formula, space group, system, observed, functional, remark, V/N [Å³ per atom]
MnYSi, "P4/nmm, #129", -, -, r²SCAN, -, 19.3
Y2WMoGe2C, Cm, -, -, GGA-PBEsol, -, 17.6
GaCu2Ti, "Fm-3m, #225", -, -, TM, -, 13.1
ZrCa16Ge15O48, "P-1, #2", -, -, r2SCANh, -, 10.4
Tl4O4C, "Cm, #8", -, -, r²SCAN, -, 22.0
Fe2Yb2O7, "Fd-3m, #227", -, -, r2SCAN+U, -, 11.1
Zr6CN5, "C2/m, #12", under uniaxial strain of +2% in the [010] direction, -, vdW-DF2, -, 13.2
CoTi2Si2, "P4/mbm, #127", -, -, r²SCAN, -, 13.6
Mg4CuSi, I422, -, -, GGA-PBEsol, -, 18.3
Mn3Fe8O16, Ama2, -, -, r2SCAN+U, -, 11.0
YLa3Mg2O8, "Amm2, #38", -, -, GGA-PBEsol, -, 12.9
Ga6TeSe2S3, "P3m1, #156", under uniaxial strain of +1% in the [1-100] direction, -, HSE06+D3, -, 24.5
TbNiGa, Pnma, -, -, r²SCAN, -, 17.8
rhombohedral perovskite lanthanum aluminate, -, under uniaxial strain of +2.4% in the [1-100] direction, unstrained LaAlO3 (R-3c): volume = 11.05 Å³/atom (diffraction), r²SCAN, -, 11.1
Al3Cu8CoTi4, "P4/mmm, #123", -1.6% isotropic strain within the (001) plane, -, EAM (force field), doubtful: it relaxed to a cell whose proportions differ from the given one's by over 8%, 14.3
NaYSe2O6, "Pna2_1, #33", -, volume = 14.68 Å³/atom (diffraction), r²SCAN, -, 14.7
diplatinum silicide, "I4/mmm, #139", under uniaxial strain of +2% in the [110] direction, unstrained Pt2Si (I4/mmm): volume = 15.49 Å³/atom (diffraction), rMS-RPBEl, -, 15.4
Li3NaK4S2Se2, "Fmm2, #42", -, -, r2SCAN+SOC, -, 24.1
VSiO3, "C2/c, #15", -, -, GGA-PBEsol, not the ground state, 10.4
La6AsP4Bi, C2/m, -, -, MACE-MPA-0 (machine-learned potential), -, 29.4
In2H2I3Br, "Fmm2, #42", -, -, MS1, -, 34.3
CaAs3, "P-1, #2", -, volume = 22.86 Å³/atom (diffraction), r²SCAN, -, 23.4
Ba2Mn2P2N, C2/m, -, -, r²SCAN, -, 21.3
Rb2Ca2SbBi, "P4mm, #99", under uniaxial strain of -1.5% in the [100] direction, -, LDA, -, 38.2